{"formula": "C11H22INO2", "sg": "P2_1, no. 4", "xc": "r2SCAN+rVV10", "first-neighbor distance r(H–O) [angstrom]": 0.98, "first-neighbor distance r(C–H) [angstrom]": 1.08, "first-neighbor distance r(C–N) [angstrom]": 1.49, "first-neighbor distance r(H–I) [angstrom]": 2.44}
{"formula": "Pd5ZnSb", "sg": "P4/mmm, no. 123", "xc": "r2SCAN", "mean Bader effective charge QB of Pd [e]": -0.24, "mean Bader effective charge QB of Zn [e]": 0.57, "mean Bader effective charge QB of Sb [e]": 0.65}
{"formula": "Co53B26Fe21 glass", "xc": "r2SCAN", "remark": "a learned potential made the glass", "harmonic heat capacity at 500 K [J/(g K)]": 0.511, "harmonic heat capacity at 600 K [J/(g K)]": 0.521}
{"formula": "Zr0.8Co0.2 glass", "xc": "r2SCAN", "remark": "a learned potential made the glass", "harmonic heat capacity at 500 K [J/(g K)]": 0.290, "harmonic heat capacity at 600 K [J/(g K)]": 0.291}
{"formula": "InTa(PO4)2(SO4)", "sg": "Cc, no. 9", "case": "F atom occupying an O lattice site (F_O), site 4a at 0.49 0.4 0.68, in the growth that favours it most", "xc": "r2SCAN with HSE06 band edges", "remark": "further charges may be stable", "formation energy for EF in the middle of the band gap [eV]": 0.11}
{"formula": "CuAu8Ge2", "sg": "C2/m, no. 12", "xc": "r2SCAN", "interband ε2 at 3 eV": 11, "interband ε2 at 5 eV": 5.7}
{"formula": "Sr5Bi3N", "sg": "I4/mcm", "xc": "HSE06", "theoretical Eg [eV]": 1.08}
{"formula": "K2FeGeO4", "sg": "I-4, no. 82", "xc": "r2SCAN+U", "net magnetization [Bohr magnetons per atom]": 0.00}
{"formula": "MgTiHgGa", "sg": "Pmmm", "xc": "vdW-DF-C09", "E_form [eV/atom]": -0.35}
{"formula": "NdSb", "sg": "Fm-3m", "measured": "saturation moment per atom = 1.405 μB (single crystal, in a saturating field, 1.8 K, high-field magnetization)", "xc": "r2SCAN+rVV10", "remark": "4f moments left out", "net magnetization [Bohr magnetons per atom]": 0.00}
{"formula": "Rb2NaCrOF5", "sg": "Fmm2, no. 42", "xc": "r2SCAN+U", "hole mass along the b-axis [m₀]": 6.3, "effective hole mass parallel to a [m₀]": 8.6}
{"formula": "Mg3ScAg4", "sg": "P4/mmm, no. 123", "xc": "PBEsol", "lowest Γ-point phonon frequency excluding acoustic modes (imaginary reported as negative) [cm⁻¹]": 46.44, "phonon-limited basal-plane resistivity at 300 K [μΩ·cm]": 12.00, "ρph(300 K) along c [μΩ·cm]": 10.31, "electron-phonon coupling strength λ": 0.298, "electron mean free path λ (300 K) [nm]": 9.920}
{"formula": "Na2USn2S6", "sg": "C2/m, no. 12", "case": "119Sn Mössbauer parameters", "xc": "r2SCAN+rVV10", "δ(Sn) relative to CaSnO3 or SnO2 [mm/s]": 3.66, "quadrupole splitting ΔEQ of Sn [mm/s]": -0.33, "electric field gradient (EFG) Vzz at tin nuclei [×10²¹ V/m²]": 4.00, "ηQ(Sn)": 0.03}
{"formula": "In2O3(100) on MgSiN2(010)", "xc": "r2SCAN+rVV10", "closest atomic contact across the interface [angstrom]": 1.67}
{"formula": "Ca2PtAl3", "sg": "P6_3/mmc, no. 194", "xc": "r2SCAN", "interband ε2 at 3 eV": 13, "interband ε2 at 5 eV": 6.4}
{"formula": "YAg2F6", "sg": "Immm, no. 71", "xc": "r2SCAN", "mean-field transition temperature TMF [K]": 151, "Weiss temperature [K]": 151}